Calculated properties

- monoclinic RbNdSiSe4 (P21/m): r2SCAN+rVV10 (remark: 4f levels left out) calculated Eg^dir 2.45 eV
- trigonal KCaErCl6 (P-31c): r2SCAN+rVV10 (remark: 4f levels left out) calculated Eg^dir 6.04 eV
- orthorhombic Sr3MgSiN4 (Pnna): HSE06 hybrid DFT calculated Eg^dir 2.57 eV, calculated electronic band gap Eg with SOC included 2.54 eV
- monoclinic Ge2MoO6 (C2/c): HSE06 hybrid DFT calculated Eg^dir 1.78 eV
- triclinic C3H14FGe2InN2O7 (P-1): HSE06 hybrid DFT calculated Eg^dir 5.29 eV, calculated electronic band gap Eg with SOC included 5.23 eV
- monoclinic Bi3SbTe6 (P21/m): HSE06 hybrid DFT calculated Eg^dir 1.00 eV, calculated electronic band gap Eg with SOC included 0.51 eV, calculated Eg^dir (with SOC) 0.51 eV
- trigonal Ra3HgTa2O9 (P-3m1): HSE06 hybrid DFT calculated Eg^dir 4.99 eV, calculated electronic band gap Eg with SOC included 4.57 eV, calculated Eg^dir (with SOC) 4.78 eV
- hexagonal LaNpBr6 (P-6): r2SCAN+rVV10 calculated Eg^dir 1.49 eV, calculated electronic band gap Eg with SOC included 1.05 eV
- rhombohedral K2BaPb3O8 (R3m): HSE06 hybrid DFT calculated Eg^dir 2.22 eV, calculated electronic band gap Eg with SOC included 2.22 eV, calculated Eg^dir (with SOC) 2.22 eV
- hexagonal Cs2CeGe3O9 (P63/m): HSE06 hybrid DFT calculated Eg^dir 4.31 eV, calculated electronic band gap Eg with SOC included 4.23 eV
- trigonal Gd2PuO6 (P-3m1): HSE06 hybrid DFT calculated Eg^dir 1.87 eV
- tetragonal Mg4Sb2O (I4/mmm): HSE06 hybrid DFT calculated Eg^dir 1.40 eV, calculated electronic band gap Eg with SOC included 0.68 eV, calculated Eg^dir (with SOC) 1.20 eV
- trigonal CsNaIrCl6 (P312): HSE06 hybrid DFT calculated Eg^dir 1.43 eV
- KNbO3 (Pm-3m): r2SCANh calculated Eg^dir 3.41 eV
- double perovskite LiBa2ReO6 (Fm-3m): HSE06 hybrid DFT calculated Eg^dir 3.30 eV, calculated electronic band gap Eg with SOC included 3.22 eV, calculated Eg^dir (with SOC) 3.27 eV
- tetragonal CsMnF4 (P4/n): r2SCAN+U calculated Eg^dir 2.12 eV
- rhombohedral Tl2Sr(CO3)2 (R-3m): HSE06 hybrid DFT calculated Eg^dir 4.92 eV
- triclinic Cu4CdZnP16 (P-1): HSE06 hybrid DFT calculated Eg^dir 1.41 eV
- monoclinic K2Dy4Cu4S9 (C2/m): HSE06 hybrid DFT (remark: 4f levels left out) calculated Eg^dir 1.95 eV, calculated electronic band gap Eg with SOC included 1.72 eV
- tetragonal NaBiWMoO8 (I-4): HSE06 hybrid DFT calculated Eg^dir 4.43 eV, calculated electronic band gap Eg with SOC included 3.47 eV, calculated Eg^dir (with SOC) 3.82 eV [experiment: NaBiWMoO8 (alloy, I41/a): band gap = 3.24 eV (optical absorption)]
- Sr4Cr3O10 (I4/mmm): HSE06 hybrid DFT calculated Eg^dir 2.08 eV
- tetragonal ordered MgTe0.25Se0.75 (I-42m): HSE06 hybrid DFT calculated Eg^dir 3.30 eV
- MgCd3Te4 (Amm2): HSE06 hybrid DFT calculated Eg^dir 1.91 eV
- orthorhombic SrAu2GeS4 (I222): r2SCAN+rVV10 calculated Eg^dir 1.27 eV, calculated electronic band gap Eg with SOC included 0.92 eV